Computed values

Na5HgF8 (I-4); HSE06 hybrid DFT; computed band gap 1.71 eV
Au (Fm-3m); r2SCAN meta-GGA; mean on site force constant (Au) 89 N/m
GaYTe3 (Ama2); r2SCAN+rVV10 (remark: has imaginary modes); most imaginary phonon frequency -10 cm-1; highest phonon frequency 234 cm-1; highest longitudinal phonon frequency at gamma 234 cm-1
Sn2MgCa2 (P4/mbm); r2SCAN meta-GGA; resistivity times mean free path along worst axis 40.8 ×10⁻¹⁶ Ω m²; spin polarisation of current 17 %
U3Si (Pm-3m); r2SCAN meta-GGA; bulk modulus 141 GPa; vs expt.: U3Si (I4/mcm): bulk modulus 101.8 GPa
La4O4Se3(100) on Cu2ZnSiTe4(001); r2SCAN+rVV10; work of separation 0.500 J/m²; shortest distance across 1.85 Å; interface dipole -1.02 eV
F-43m ZnS(110) on I-42m NiSi3P4(102); r2SCAN+rVV10 with HSE06 band edges; valence offset (film less substrate) -2.06 eV; conduction offset (film less substrate) 0.43 eV
TlZnEr (P63/mmc); r2SCAN meta-GGA; states at the Fermi level per eV per atom of its element (Er 5d) 1.01; states at the Fermi level per eV per atom of its element (Zn 3d) 0.015; states at the Fermi level per eV per atom of its element (Tl 6s) 0.008; states at the Fermi level per eV per atom of its element (Tl 6p) 0.28
Cr(110) on TiS2(0001); r2SCAN+rVV10 (remark: this method failed a lab check: work of separation); work of separation 2.38 J/m²
LiSi (I41/a), electrons; HSE06+SOC; Seebeck coefficient at 300 K (doping 1e+18 per cm³) -451 μV/K; Seebeck coefficient at 300 K (doping 1e+19 per cm³) -272 μV/K; Seebeck coefficient at 300 K (doping 1e+20 per cm³) -117 μV/K; Seebeck coefficient at 300 K (doping 1e+21 per cm³) -43 μV/K
InC12, sheet, on the lattice of LiC12; r2SCAN meta-GGA (remark: doubtful); work function 3.59 eV
BaAu2InSe4 (I222); r2SCAN+rVV10; formation energy -0.83 eV per atom
Sb3TeSe6 (P21/m), 121Sb Mössbauer spectrum; r2SCAN+rVV10; mean isomer shift against InSb -6.75 mm/s
amorphous Si80B20 oxide; r2SCAN meta-GGA (remark: a learned potential made the glass); static dielectric constant 3.715
C5H5N6NaO (P21/c); r2SCAN+rVV10; volume 10.0 Å³ per atom; vs expt.: volume 10.43 Å³/atom (100 K, diffraction)
indium-silver-tellurium glass (18 at.% In, 14 at.% Ag and 68 at.% Te); r2SCAN+rVV10 (remark: a learned potential made the glass; this method failed its lab check; its conductivities tend to be low); Allen-Feldman thermal conductivity at 300 K 0.146 W/(m K); thermal diffusivity at 300 K 0.117 mm²/s